Q: What does HSE06 hybrid DFT give for ilmenite-type magnesium metagermanate?
A: The calculated bandgap is 6.0 eV.
Experimentally, MgGeO3 (Pbca) has an optical gap of 5.68 eV (polycrystal, 295 K, diffuse reflectance).

Q: What does r2SCAN, quasi-harmonic to first order give for Ni2GaO4 (space group Fd-3m, #227)?
A: The direction-averaged linear expansion coefficient αL(300 K) computed with the r2SCAN functional is 5.4 ×10⁻⁶ K⁻¹, the linear thermal expansivity α averaged from 300 K to 1000 K using the r2SCAN meta-GGA is 6.8 ×10⁻⁶ K⁻¹, the average Grüneisen parameter at 300 K (r2SCAN) is 1.01 and the isochoric temperature derivative of pressure at 300 K from r2SCAN is 3.40 MPa/K.

Q: What does r2SCAN+rVV10 give for C10H12CdN10O4S2 (space group P21/c, #14)?
A: The electron mass 6° off the a-axis is 11 mₑ and the me* at 6° from the ab-plane normal is 27 mₑ.

Q: What does r2SCAN meta-GGA give for Sc4V2Zn3C3 (space group C2/c, #15)?
A: The average net Bader charge per Sc atom is 1.60 e, the average net Bader charge per V atom is 1.22 e, the average net Bader charge per Zn atom is -0.95 e and the average net Bader charge per C atom is -1.99 e.

Task: estimate the r2SCAN+rVV10 result for KScTeSe (space group R3m).
Answer: 1D u_rms(K) at 0 K 0.061 Å, 1D u_rms(Sc) at 0 K 0.049 Å, 1D u_rms(Te) at 0 K 0.039 Å and 1D u_rms(Se) at 0 K 0.044 Å

Task: estimate the r2SCAN+U result for Pb2CoTeO6 (space group R-3, #148).
Answer: lead electric field gradient (Vzz) 7.85 ×10²¹ V/m², EFG asymmetry (Pb) 0.07, cobalt electric field gradient (Vzz) 8.28 ×10²¹ V/m², EFG asymmetry (Co) 0.02, magnitude of e²qQ/h at the Co site 84.1 MHz and highest ν_NQR(Co) 18.0 MHz

Task: estimate the r2SCAN+rVV10, by a search for non-collinear orders result for CrNbS2 (space group Pc, #7).
Answer: net moment μ_net with unconstrained spin directions 0.00 μB per formula unit

Q: What does r2SCAN meta-GGA give for La2ScSbO7 (space group Imma, #74) (at 600 K)?
A: The lattice thermal conductivity along the a axis is 1.8 W/mK, the b-direction phonon thermal conductivity kph is 2.3 W/mK and the lattice thermal conductivity along the c axis is 1.8 W/mK.

Q: What does harmonic phonons in HSE06 (as a correction to r2SCAN's) give for hexagonal dilithium peroxide (element: Li)?
A: The HSE06 rms displacement of Li along one axis at 0 K is 0.0838 Å and the HSE06 rms displacement of Li along one axis at 298 K is 0.111 Å.

Task: estimate the GGA-PBEsol result for RhAl3 (space group Cmcm, #63) (remark: without LO-TO splitting).
Answer: highest optical phonon frequency at Γ 391 cm^-1

Q: What does r2SCAN meta-GGA give for LaCu4 (space group I-4m2)?
A: The average energy of a set of vacancies is 0.95 eV.

Q: What does r2SCAN meta-GGA give for the (100) surface plane of Rh2O3(II)-type aluminum(III) oxide (top layer O, then Al)?
A: The γ_surf is 1.6 J/m2.
Experiment gives Al2O3 (phase not stated) a mean surface energy of 0.905 J/m² (face).